CrSi2 (P6422): calculated and measured properties

### Heat capacity at 300 K
| source | value | notes |
|---|---|---|
| PET-OMAD-S (machine-learned potential) | 61.95 J/(K mol CrSi2) | calculated |
| DFT-PBEsol | 61.38 J/(K mol CrSi2) | calculated |
| lab | 63.6 J/(mol K) | heat capacity, 298.15 K |
| lab | 58.8 J/(mol K) | heat capacity, 298 K |
| lab | 60.37 J/(mol K) | heat capacity, 300 K, bulk sample |

### Lattice thermal conductivity at 300 K
| source | value | notes |
|---|---|---|
| DFT-PBEsol | 24.75 W/(m K) | calculated |
| lab | 6.28 W/(m K) | thermal conductivity |
| lab | 11.7 W/(m K) | thermal conductivity, polycrystal, 94% dense, 300 K, less the electrons' part, laser flash |

### Volume
| source | value | notes |
|---|---|---|
| MACE-MPA-0 (machine-learned potential) | 11.9 Å³/atom | calculated |
| PET-MAD-S 1.6 (machine-learned potential) | 11.66 Å³/atom | calculated |
| PET-OMAD-S (machine-learned potential) | 11.6 Å³/atom | calculated |
| SevenNet-0 (machine-learned potential) | 11.89 Å³/atom | calculated |
| PET-OMat-S+D3(BJ) (machine-learned potential) | 11.45 Å³/atom | calculated |
| DFT-r2SCAN | 11.59 Å³/atom | calculated |
| DFT (LDA) | 11.32 Å³/atom | calculated |
| WC | 11.7 Å³/atom | calculated |
| MS-PBEl | 11.7 Å³/atom | calculated |
| rSCAN | 11.66 Å³/atom | calculated |
| DFT-PBE | 11.89 Å³/atom | calculated |
| DFT-HSE06 | 11.44 Å³/atom | calculated |
| TPSS | 11.59 Å³/atom | calculated |
| DFT-PBEsol | 11.59 Å³/atom | calculated |
| lab | 12.02 Å³/atom | diffraction |

### Lattice constant a
| source | value | notes |
|---|---|---|
| DFT-PBE | 4.405 Å | calculated |
| DFT-PBEsol | 4.367 Å | calculated |
| DFT-r2SCAN | 4.366 Å | calculated |
| lab | 4.422 Å | - |
| lab | 4.428 Å | hexagonal |

### Band gap
| source | value | notes |
|---|---|---|
| MS-PBEl | 0.71 eV | calculated |
| GW (G₀W₀@PBE) | 0.46 eV | calculated |
| DFT (LDA) | 0.31 eV | calculated |
| optB88-vdW | 0.43 eV | calculated |
| r2SCAN+rVV10 | 0.58 eV | calculated |
| DFT-HSE06 | 1.40 eV | calculated |
| WC | 0.33 eV | calculated |
| DFT-r2SCAN | 0.57 eV | calculated |
| PW91 | 0.35 eV | calculated |
| DFT-PBEsol | 0.34 eV | calculated |
| vdW-DF-cx | 0.34 eV | calculated |
| LAK | 0.74 eV | calculated |
| AM05 | 0.31 eV | calculated |
| DFT-PBE | 0.35 eV | calculated |
| lab | 0.35 eV | - |
| lab | 0.3 eV | approximate |
| lab | 0.4 eV | hexagonal C40, quoted from earlier experiments |
| lab | 0.36 eV | single crystal, indirect, optical |

### Formation energy
| source | value | notes |
|---|---|---|
| WC | -0.416 eV/atom | calculated |
| SevenNet-0 (machine-learned potential) | -0.41 eV/atom | calculated |
| MACE-MPA-0 (machine-learned potential) | -0.316 eV/atom | calculated |
| DFT-PBEsol | -0.47 eV/atom | calculated |
| DFT-r2SCAN | -0.246 eV/atom | calculated |
| DFT-PBE | -0.357 eV/atom | calculated |
| DFT (LDA) | -0.451 eV/atom | calculated |
| PW91 | -0.277 eV/atom | calculated |
| PET-OMat-S (machine-learned potential) | -0.336 eV/atom | calculated |
| lab | -23 kcal/mol, or -0.332 eV/atom | formation enthalpy, 298 K |
| lab | -24 kcal/mol, or -0.347 eV/atom | formation enthalpy, C40 |
| lab | -80 kJ/mol, or -0.276 eV/atom | formation enthalpy, 298 K |